CaMgF4 [C2/c] by r2SCAN => upper limit of the phonon spectrum 583 cm^-1, highest Γ-point LO phonon wavenumber 583 cm^-1, mean vibrational frequency 288 cm^-1, TD derived from the average phonon frequency 553 K, widest phononic band gap 0 cm^-1, zero-point energy (ZPE) 53.6 meV per atom
Ra2MgCl6 [P21/c] by r2SCAN+rVV10 => upper limit of the phonon spectrum 346 cm^-1, highest Γ-point LO phonon wavenumber 346 cm^-1, mean vibrational frequency 147 cm^-1, TD derived from the average phonon frequency 283 K, widest phononic band gap 51 cm^-1, zero-point energy (ZPE) 27.4 meV per atom
Cs4O5Sb2 [Cm, No. 8] by r2SCAN+rVV10 => upper limit of the phonon spectrum 728 cm^-1, highest Γ-point LO phonon wavenumber 727 cm^-1
CrGeO6V [P42nm, No. 102] by r2SCAN+U => upper limit of the phonon spectrum 822 cm^-1, mean vibrational frequency 422 cm^-1, TD derived from the average phonon frequency 810 K, widest phononic band gap 0 cm^-1, zero-point energy (ZPE) 78.5 meV per atom, specific isochoric heat capacity cv at T = 298 K 0.583 J/g·K
AgCuHgSe4Si [I-4, No. 82] by r2SCAN (remark: may be too low, without LO-TO splitting) => upper limit of the phonon spectrum 413 cm^-1
NaNbSe2 [P63/mmc, No. 194] by r2SCAN => upper limit of the phonon spectrum 310 cm^-1, highest Γ-point LO phonon wavenumber 310 cm^-1, mean vibrational frequency 181 cm^-1, TD derived from the average phonon frequency 347 K, widest phononic band gap 0 cm^-1, zero-point energy (ZPE) 33.6 meV per atom
HP-LaPdSn by r2SCAN => upper limit of the phonon spectrum 172 cm^-1, mean vibrational frequency 104 cm^-1, TD derived from the average phonon frequency 199 K, widest phononic band gap 7 cm^-1, zero-point energy (ZPE) 19.3 meV per atom, specific isochoric heat capacity cv at T = 298 K 0.201 J/g·K
As4Sn3 [P-43m, No. 215] by r2SCAN+rVV10 => upper limit of the phonon spectrum 238 cm^-1, highest Γ-point LO phonon wavenumber 237 cm^-1, mean vibrational frequency 144 cm^-1, TD derived from the average phonon frequency 276 K, widest phononic band gap 0 cm^-1, zero-point energy (ZPE) 26.8 meV per atom
CaO2Zn [Pna21, No. 33] by r2SCAN => upper limit of the phonon spectrum 614 cm^-1, highest Γ-point LO phonon wavenumber 614 cm^-1, mean vibrational frequency 302 cm^-1, TD derived from the average phonon frequency 579 K, widest phononic band gap 15 cm^-1, zero-point energy (ZPE) 56.2 meV per atom
Al13Cr4Si4 [F-43m, No. 216] by r2SCAN => upper limit of the phonon spectrum 511 cm^-1, mean vibrational frequency 270 cm^-1, TD derived from the average phonon frequency 518 K, widest phononic band gap 41 cm^-1, zero-point energy (ZPE) 50.2 meV per atom, specific isochoric heat capacity cv at T = 298 K 0.671 J/g·K
Zn2Si2AsP3 [C2] by r2SCAN => upper limit of the phonon spectrum 505 cm^-1, highest Γ-point LO phonon wavenumber 505 cm^-1, mean vibrational frequency 270 cm^-1, TD derived from the average phonon frequency 517 K, widest phononic band gap 58 cm^-1, zero-point energy (ZPE) 50.1 meV per atom
CuO (cupric oxide) [P42/mmc, No. 131] by r2SCAN => upper limit of the phonon spectrum 639 cm^-1, mean vibrational frequency 332 cm^-1, TD derived from the average phonon frequency 638 K, widest phononic band gap 0 cm^-1, zero-point energy (ZPE) 61.8 meV per atom, specific isochoric heat capacity cv at T = 298 K 0.495 J/g·K; vs experiment: CuO (C2/c): Debye temperature = 390 K (calorimetric, low-temperature heat capacity)
AgAsO6V [C2/c, No. 15] by r2SCAN => upper limit of the phonon spectrum 744 cm^-1, mean vibrational frequency 395 cm^-1, TD derived from the average phonon frequency 757 K, widest phononic band gap 25 cm^-1, zero-point energy (ZPE) 73.4 meV per atom, specific isochoric heat capacity cv at T = 298 K 0.494 J/g·K
NiBr2 [R-3m] by r2SCAN+U+rVV10 => upper limit of the phonon spectrum 237 cm^-1, highest Γ-point LO phonon wavenumber 234 cm^-1, mean vibrational frequency 140 cm^-1, TD derived from the average phonon frequency 269 K, widest phononic band gap 11 cm^-1, zero-point energy (ZPE) 26.1 meV per atom
rutile VO2 [P42/mnm] by r2SCAN+U => upper limit of the phonon spectrum 826 cm^-1, mean vibrational frequency 383 cm^-1, TD derived from the average phonon frequency 735 K, widest phononic band gap 14 cm^-1, zero-point energy (ZPE) 71.3 meV per atom, specific isochoric heat capacity cv at T = 298 K 0.672 J/g·K; vs experiment: VO2.00 (alloy): Debye temperature = 700 K (powder, calorimetric, from heat capacity at 150 K, semiconducting phase)
ferroelectric barium aluminate by r2SCAN => upper limit of the phonon spectrum 944 cm^-1, highest Γ-point LO phonon wavenumber 944 cm^-1, mean vibrational frequency 414 cm^-1, TD derived from the average phonon frequency 794 K, widest phononic band gap 76 cm^-1, zero-point energy (ZPE) 77.0 meV per atom